Ag₃Gd₃Si₂Ge (P-62m)
functional: DFT-HSE06
N(E) within ~0.4 eV of EF: 0.139 states/eV per atom
spin polarization near the Fermi level: 3.81 %
largest atomic spin magnetic moment: 7.088 μ_B

Ir₃RuSi₂ (Pmc2₁)
functional: rev-vdW-DF2
N(E) within ~0.4 eV of EF: 0.524 states/eV per atom

Cu₂Pt₇ (P-31m), Mn replacing Cu, substituted fraction x = 1/6
functional: DFT-r2SCAN
N(E) within ~0.4 eV of EF: 0.950 states/eV per atom
spin polarization near the Fermi level: 2.95 %
total spin magnetic moment of the cell: 4.969 μ_B
largest atomic spin magnetic moment: 4.172 μ_B

PtSn₂TiSe₈ (P1)
functional: DFT-HSE06
N(E) within ~0.4 eV of EF: 0.182 states/eV per atom

Pb₂Sc (P2₁/m)
functional: DFT-PBEsol
N(E) within ~0.4 eV of EF: 0.626 states/eV per atom
arithmetic mean of the Voigt and Reuss shear moduli: 28.13 GPa
polycrystalline Young's modulus (Hill): 73.19 GPa
Voigt-Reuss-Hill Poisson ratio ν_VRH: 0.301
longitudinal wave velocity of the polycrystalline aggregate: 3.136 km/s
transverse acoustic velocity vT in polycrystalline form: 1.673 km/s

Al₆WNbTi₄ (C2/m)
functional: DFT-PBEsol
N(E) within ~0.4 eV of EF: 0.687 states/eV per atom

GaCuZr (Imm2)
functional: SOGGA
N(E) within ~0.4 eV of EF: 0.643 states/eV per atom

purple plague (Al₂Au) (Fm-3m)
functional: DFT-HSE06
N(E) within ~0.4 eV of EF: 0.264 states/eV per atom

NbSi₃C₄ (Pm), neutral Si monovacancy (site 4 of 6), 32-atom supercell
functional: DFT-PBEsol
N(E) within ~0.4 eV of EF: 0.155 states/eV per atom

NbSe₂ (Pa-3)
functional: DFT (LDA)
N(E) within ~0.4 eV of EF: 1.090 states/eV per atom
total energy per atom referenced to the 2H (trigonal prismatic) polymorph: 442.9 meV per atom

SnPtLi (F-43m)
functional: r²SCAN+rVV10
N(E) within ~0.4 eV of EF: 0.436 states/eV per atom

Co₁₀Mg₂As₃P (C2)
functional: DFT-HSE06
remark: doubtful: it relaxed to a cell whose proportions differ from the given one's by over 8%
N(E) within ~0.4 eV of EF: 0.183 states/eV per atom
spin polarization near the Fermi level: 27.24 %
largest atomic spin magnetic moment: 2.211 μ_B

FeScGe (I4/mmm), alternating spin-up and spin-down (001) planes
functional: PBEsol+SOC
N(E) within ~0.4 eV of EF: 0.638 states/eV per atom
largest atomic spin magnetic moment: 0.491 μ_B
highest atom-resolved orbital moment mL in absolute value: 0.022 μ_B
energy difference E − E(FM start): 5.84 meV per Fe atom
experimental value: FeScGe (P-62m): ordered moment = 0.53 μB (for Fe, at 4 K, by neutron diffraction, on a single crystal)

Sr5Al6 (P-6m2), neutral Sr vacancy (16-fold site), 33-atom cell
functional: DFT-HSE06
N(E) within ~0.4 eV of EF: 0.545 states/eV per atom

SnCuAg₂S₄ (I-4), Bi replacing Sn, substituted fraction x = 1/4
functional: DFT-r2SCAN
N(E) within ~0.4 eV of EF: 0.550 states/eV per atom

Y6C3Se2S (C2/m), at 1.5 GPa
functional: DFT-PBEsol
N(E) within ~0.4 eV of EF: 0.155 states/eV per atom